Computed values

cubic SnO₂ (Pa3̄, cubic); harmonic phonons in HSE06 (as a correction to r2SCAN's); HSE06 vibrational entropy S_vib at 298 K: 51.9 J/(mol K); C_V (298 K, harmonic, HSE06): 54.9 J/(mol K); upper-to-lower edge frequency ratio of the lowest phonon band gap (HSE06, 1 if no gap): 1.18; maximum HSE06 phonon frequency at Γ (no NAC): 670 cm-1; HSE06 imaginary soft-mode frequency (most negative value, 0 if none): 0 cm-1; wavenumber of the lowest-lying q = 0 optical phonon at the HSE06 level (negative for an unstable mode): 115 cm-1; vs experiment: SnO2 (P42/mnm): heat capacity = 52.59 J/(mol K) (298.15 K, evaluated compilation); SnO2 (rutile, P42/mnm): highest zone-centre phonon = 779.5 cm⁻¹ (powder, 80 K, Raman spectroscopy); SnO2 (tetragonal, P42/mnm): standard entropy = 49.04 J/(mol K) (298 K)
tetragonal Ba₄Mg₃ (I4/mmm, tetragonal); r²SCAN; ΔE_hull: 60 meV per atom; atomization energy per atom: 1.90 eV atom⁻¹; D(E_F): 0.84 per eV per atom; Sommerfeld parameter γ from the bare DOS at E_F: 13.86 mJ/(mol K²); density ρ: 3.19 g/cm³
orthorhombic Ni₂Ge₃ (Pnma, orthorhombic); r²SCAN; ΔE_hull: 86 meV per atom; atomization energy per atom: 4.31 eV atom⁻¹; D(E_F): 0.21 per eV per atom; Sommerfeld parameter γ from the bare DOS at E_F: 2.50 mJ/(mol K²); density ρ: 7.61 g/cm³
cubic RuCuP (F4̄3m, cubic); PBEsol; softest optical mode frequency at q = 0 (negative if unstable): 222.8 cm-1; direction-averaged CLTE at room temperature: 8.370 ppm/K; Grüneisen constant γ at room temperature: 1.894; Cp (300 K): 68.76 J/(mol K); entropy at 298.15 K: 81.93 J/(mol K)
Y3Ag5Zn6 (Immm); r²SCAN; ΔE_hull: 60 meV per atom; atomization energy per atom: 2.82 eV atom⁻¹; D(E_F): 0.45 per eV per atom; Sommerfeld parameter γ from the bare DOS at E_F: 14.7 mJ/(mol K²); density ρ: 7.53 g/cm³
YMg3Ni (P21/m); r²SCAN; ΔE_hull: 22 meV per atom; atomization energy per atom: 2.93 eV atom⁻¹; D(E_F): 0.42 per eV per atom; Sommerfeld parameter γ from the bare DOS at E_F: 4.90 mJ/(mol K²); density ρ: 3.45 g/cm³
rhombohedral CaNi₂TeO₆ (R3, rhombohedral); r2SCAN+U; C_v(50 K): 20 J/(mol K); C_v(100 K): 70 J/(mol K); C_v(200 K): 148 J/(mol K); C_v(298 K): 189 J/(mol K); C_v(600 K): 231 J/(mol K); C_v(1000 K): 242 J/(mol K)
MnRu5 (Amm2); PBEsol+DMFT; coefficient of the T-linear term in the electronic heat capacity: 16.320 mJ/(mol K²)
tetragonal Mn₂NiPd₅ (I4/mmm, tetragonal); r²SCAN; ΔE_hull: 43 meV per atom; atomization energy per atom: 4.26 eV atom⁻¹; D(E_F): 0.65 per eV per atom; Sommerfeld parameter γ from the bare DOS at E_F: 12.32 mJ/(mol K²); density ρ: 10.18 g/cm³
amorphous Sb51Ge17Se26Te6; r2SCAN+rVV10 (remark: a learned potential made the glass); vibrational entropy at room temperature: 5.41 k_B per atom; zero-point energy per atom: 21.5 meV per atom
Nd2Ti2O5S2 (I4/mmm); r²SCAN; C_v(50 K): 35 J/(mol K); C_v(100 K): 101 J/(mol K); C_v(200 K): 187 J/(mol K); C_v(298 K): 226 J/(mol K); C_v(600 K): 260 J/(mol K); C_v(1000 K): 268 J/(mol K)
tetragonal Hf₆ZrTiO₂ (P4/mmm, tetragonal); PBEsol+DMFT; coefficient of the T-linear term in the electronic heat capacity: 18.52 mJ/(mol K²)
orthorhombic Ca₂LaGa₃ (Cmmm, orthorhombic); r²SCAN; ΔE_hull: 81 meV per atom; atomization energy per atom: 3.30 eV atom⁻¹; D(E_F): 0.42 per eV per atom; Sommerfeld parameter γ from the bare DOS at E_F: 5.88 mJ/(mol K²); density ρ: 4.70 g/cm³
Nb4WGe3 (I4/mcm); PBEsol+DMFT; coefficient of the T-linear term in the electronic heat capacity: 12.576 mJ/(mol K²)
hexagonal HfPtGa (P6̄2c, hexagonal); r²SCAN; ΔE_hull: 0.0 meV per atom; atomization energy per atom: 6.00 eV atom⁻¹; D(E_F): 0.34 per eV per atom; Sommerfeld parameter γ from the bare DOS at E_F: 2.43 mJ/(mol K²); density ρ: 14.26 g/cm³; formation energy per atom including spin-orbit coupling: -1.047 eV atom⁻¹
tetragonal Sc₃Ni₂Ag (P4/mmm, tetragonal); r²SCAN; ΔE_hull: 0.0 meV per atom; atomization energy per atom: 4.44 eV atom⁻¹; D(E_F): 0.67 per eV per atom; Sommerfeld parameter γ from the bare DOS at E_F: 9.54 mJ/(mol K²); density ρ: 5.86 g/cm³
(111) fcc Co surface, t_film = 10.0 Å; PBEsol+DMFT; coefficient of the T-linear term in the electronic heat capacity: 14.20 mJ/(mol K²)
cubic YScIrPd (F4̄3m, cubic); r²SCAN; ΔE_hull: 79 meV per atom; atomization energy per atom: 5.78 eV atom⁻¹; D(E_F): 0.46 per eV per atom; Sommerfeld parameter γ from the bare DOS at E_F: 4.36 mJ/(mol K²); density ρ: 9.51 g/cm³; formation energy per atom including spin-orbit coupling: -0.928 eV atom⁻¹
trigonal Ti₂WO₆ (P3̄1m, trigonal); harmonic phonons (r2SCAN+U, with PBEsol+U's Born charges); S_vib (298 K, r2SCAN+U): 153.0 J/(mol K); phonon heat capacity at 298 K in the harmonic approximation (r2SCAN+U): 168.3 J/(mol K); lowest phonon frequency at cell-doubling wave vectors (r2SCAN+U, negative if imaginary): 72 cm-1; first phononic bandgap edge ratio f_upper/f_lower from r2SCAN+U (1 when there is no gap): 1; max. phonon frequency at q = 0 (r2SCAN+U, without NAC): 721 cm-1; largest imaginary phonon frequency (r2SCAN+U, reported as negative, 0 if none): 0 cm-1
cubic Ba₇Mg (Fm3̄m, cubic); r²SCAN; ΔE_hull: 75 meV per atom; atomization energy per atom: 1.94 eV atom⁻¹; D(E_F): 1.20 per eV per atom; Sommerfeld parameter γ from the bare DOS at E_F: 22.56 mJ/(mol K²); density ρ: 3.44 g/cm³
tetragonal YSc₂Pd₃ (P4/mmm, tetragonal); PBEsol+DMFT; coefficient of the T-linear term in the electronic heat capacity: 8.856 mJ/(mol K²)
rhombohedral V₂CAs₂ (R3̄m, rhombohedral), 2D sheet, 1 monolayer; PBEsol+DMFT; coefficient of the T-linear term in the electronic heat capacity: 9.615 mJ/(mol K²)
Ta2NbW2Mo4 (C2/m); PBEsol+DMFT; coefficient of the T-linear term in the electronic heat capacity: 9.981 mJ/(mol K²)
a-Fe–Co–B (61 at.% Fe, 27 at.% Co and 12 at.% B); r²SCAN (remark: a learned potential made the glass); vibrational entropy at room temperature: 3.19 k_B per atom; zero-point energy per atom: 44.1 meV per atom
monoclinic Ca₃CeV₄O₁₂ (Pm, monoclinic); r2SCAN+U; ΔE_hull: 0.0 meV per atom; D(E_F): 0.18 per eV per atom; Sommerfeld parameter γ from the bare DOS at E_F: 8.2 mJ/(mol K²); density ρ: 4.93 g/cm³
(110) tetragonal Sc₂RuIn surface (P4/mmm, tetragonal), t_film = 4.6 Å; PBEsol+DMFT; coefficient of the T-linear term in the electronic heat capacity: 7.972 mJ/(mol K²)
(112̄0) hexagonal Ta₃VN₄ surface (P6̄m2, hexagonal), t_film = 5.8 Å; PBEsol+DMFT; coefficient of the T-linear term in the electronic heat capacity: 20.280 mJ/(mol K²)
BaNiSi (P4/nmm), (100) surface, 6.0 Å film; PBEsol+DMFT; coefficient of the T-linear term in the electronic heat capacity: 7.215 mJ/(mol K²)
Nb2W3 (R-3m); PBEsol+DMFT; coefficient of the T-linear term in the electronic heat capacity: 5.945 mJ/(mol K²)
rhombohedral Ti₂FeRhSb₂ (R3m, rhombohedral); r²SCAN; ΔE_hull: 21 meV per atom; atomization energy per atom: 4.73 eV atom⁻¹; D(E_F): 0.34 per eV per atom; Sommerfeld parameter γ from the bare DOS at E_F: 4.80 mJ/(mol K²); density ρ: 7.48 g/cm³; formation energy per atom including spin-orbit coupling: -0.636 eV atom⁻¹
Mg5RhPt4 (P4/mmm); r²SCAN; ΔE_hull: 25 meV per atom; atomization energy per atom: 4.49 eV atom⁻¹; D(E_F): 0.30 per eV per atom; Sommerfeld parameter γ from the bare DOS at E_F: 7.0 mJ/(mol K²); density ρ: 10.94 g/cm³; formation energy per atom including spin-orbit coupling: -0.786 eV atom⁻¹
monoclinic CaAlH₅ (P2₁/c, monoclinic); r²SCAN; C_v(50 K): 9.8 J/(mol K); C_v(100 K): 28.0 J/(mol K); C_v(200 K): 52.5 J/(mol K); C_v(298 K): 74.2 J/(mol K); C_v(600 K): 123.2 J/(mol K); C_v(1000 K): 151.2 J/(mol K)